Simulation summary

According to SCAN+rVV10, L10 iron palladium (all spins aligned parallel) has a net moment of 1.74 μB/atom. When Fe0.5Pd0.5 (alloy, Fm-3m) is measured, the saturation moment per atom is 1.586 μB.
According to r²SCAN+rVV10, orthorhombic AuMnCs₂Se₄ (Amm2, No. 38) has a net moment of 0.00 μB/atom.